We ran r²SCAN+rVV10 on Nb$_2$Se$_3$ [C2/m] and found that its atomic volume is 22 Å³/atom. As measured, Nb2Se3 (P21/m) has a volume of 20.02 Å³/atom (diffraction). We ran r²SCAN on MoMnP [Pnma] and found that its heat of formation is -0.5 eV atom⁻¹. We ran r²SCAN on CsSn [P-43n] (at 300 K) and found that its wavenumber below which vibrational modes carry 50% of the heat current is 11 1/cm and its wavenumber below which vibrational modes carry 90% of the heat current is 25 1/cm. We ran r²SCAN+rVV10 on Sc$_2$C(0001) [P-3m1] grown on Al(111) [Fm-3m] and found that its work of interfacial separation is 2.45 J/m², its shortest interatomic distance across the interface is 2.86 angstrom and its Φ(Sc$_2$C) − Φ(Al) is 0.245 eV. We ran r²SCAN on MgAu2(SO4)4 [Fdd2] and found that its elastic tensor component C$_{11}$ is 142 GPa, its elastic tensor component C$_{12}$ is 22.0 GPa, its elastic tensor component C$_{13}$ is 40.3 GPa, its elastic tensor component C$_{22}$ is 47.3 GPa, its elastic tensor component C$_{23}$ is 25.2 GPa and its elastic tensor component C$_{33}$ is 80.9 GPa. We ran r²SCAN+rVV10 on amorphous La80Zr13Hf7 oxide (remark: a learned potential made the glass) and found that its harmonic specific heat at 100 K is 0.171 J g⁻¹ K⁻¹, its harmonic specific heat at 150 K is 0.241 J g⁻¹ K⁻¹, its harmonic specific heat at 200 K is 0.288 J g⁻¹ K⁻¹, its harmonic specific heat at 250 K is 0.319 J g⁻¹ K⁻¹, its harmonic specific heat at room temperature is 0.339 J g⁻¹ K⁻¹ and its harmonic specific heat at 400 K is 0.364 J g⁻¹ K⁻¹. We ran HSE12 on chalcopyrite magnesium germanium phosphide and found that its computed E$_g$^dir is 2.342 eV. In the lab, MgGeP2 (sphalerite, F-43m) shows a band gap of 2.0 eV. When Ti$_5$InBi$_2$ [I4/mcm] is calculated with r²SCAN, the average QTAIM charge of Ti is 0.88 e, the average QTAIM charge of In is -1.30 e and the average QTAIM charge of Bi is -1.56 e. We ran r²SCAN+rVV10 on C13H11NO3S [P-1] and found that its d$_{NN}$(C–H) is 1.08 angstrom, its d$_{NN}$(O–N) is 1.23 angstrom, its d$_{NN}$(C–O) is 1.35 angstrom, its shortest C–C bond length is 1.38 angstrom and its d$_{NN}$(C–S) is 1.76 angstrom. We ran r²SCAN on V$_3$Rh$_4$Pd [Pmma] and found that its Fermi-level density of states is 0.63 per eV per atom. When Ni3Cu4Ge2 [P-62m] is calculated with r²SCAN, the average QTAIM charge of Ni is -0.04 e, the average QTAIM charge of Cu is 0.02 e and the average QTAIM charge of Ge is 0.02 e. We ran r²SCAN on LaRhAuGa$_2$ [P4/nmm] and found that its unscreened free-carrier plasma energy ħω_p is 4.36 eV, its lowest of the three principal unscreened plasma energies is 3.41 eV, its lowest plasmon excitation energy is 12.59 eV, its localized surface plasmon resonance quality factor −ε$_1$/ε$_2$ at 633 nm is 0.25, its total solar absorptance of an opaque surface is 37 % and its visible light transmission (VLT) through a 10 nm film is 29 %.